## Be2 Ce1 H8 Li1 in P-3, trigonal
r²SCAN results
computed least direct gap: 0.94 eV

## AuCu3-type YbSn₃
r²SCAN results
bulk modulus: 55 GPa

## In3 Y2 Zn1 in Fmmm, orthorhombic
r²SCAN results
electrons per atom (filled shells, In 5p): 2.4
band centre from the Fermi level (filled shells, In 5p): -2.75 eV

## Al3 Ir4 Zn1 in R-3m, rhombohedral
r²SCAN results
unscreened plasma energy of free electrons: 5.74 eV
least unscreened plasma energy over polarisations: 5.59 eV
lowest plasmon: 20.39 eV
sunlight absorbed by an opaque piece: 46 %
daylight through a 10 nm film: 32 %
width of hyperbolic range: 0.00 eV

## VCo2Pt6 in C2/m
r²SCAN results
resistivity times mean free path along worst axis: 15.9 ×10⁻¹⁶ Ω m²
spin polarisation of current: 4 %

## Ir2 P2 Sr1 in P3₂21, trigonal, calculated at 300 K
r²SCAN results
median free path (heat carriers): 62 nm
median speed (heat carriers): 2.2 km/s
median lifetime (heat carriers): 27 ps

## Mg2 P4 Si1 Sn1 in I-4, tetragonal
HSE results
lattice constant a: 5.796 Å
lattice constant c: 10.87 Å

## Ac1 Ga5 Hf1 La4 O18 Sr1 in P3, trigonal
HSE results
computed band gap: 5.54 eV

## Ti1 Zr2 in Cmcm, orthorhombic
r²SCAN results
log moment slope with log volume: 20.1
hydrostatic bulk modulus: 90.8 GPa

## Cu1 La2 Sn3 in Cm, monoclinic
r²SCAN results
states at the Fermi level: 0.59 per eV per atom

## C₂H₅LiO₂ in Pbca, orthorhombic
HSE results
computed layer band gap: 5.53 eV

## Ga1 Hf1 Mn1 in P6₃/mmc, hexagonal
r²SCAN results
quadrupole coupling size (Mn): 55.9 MHz
highest NQR line (Mn): 16.8 MHz
field gradient Vzz (Ga): 7.38 ×10²¹ V/m²
field gradient's asymmetry (Ga): 0.11
quadrupole coupling size (Ga): 30.5 MHz
highest NQR line (Ga): 15.3 MHz

## Al1 I4 Na1 in I-4, tetragonal
r²SCAN results
volume: 47.4 Å³/atom
lab value: Al1 I4 Na1 (Pnma): volume 41.29 Å³/atom (diffraction)

## BaPd4Sn12 in Im-3
r²SCAN results
formation energy: -0.35 eV/atom

## Fe1 O6 Sr1 Te1 in C2, monoclinic, (111) slab, 2 O termination above Fe and, on the other side, 2 O termination above Te
r²SCAN results
mean surface energy: 0.81 J/m²
mean tensile surface stress averaged over directions: 1.1 N/m

## O12 P2 Se1 Ti2 in Cc, monoclinic
r²SCAN results
mean Bader charge (Ti): 2.47 e
mean Bader charge (P): 3.91 e
mean Bader charge (Se): 3.12 e
mean Bader charge (O): -1.32 e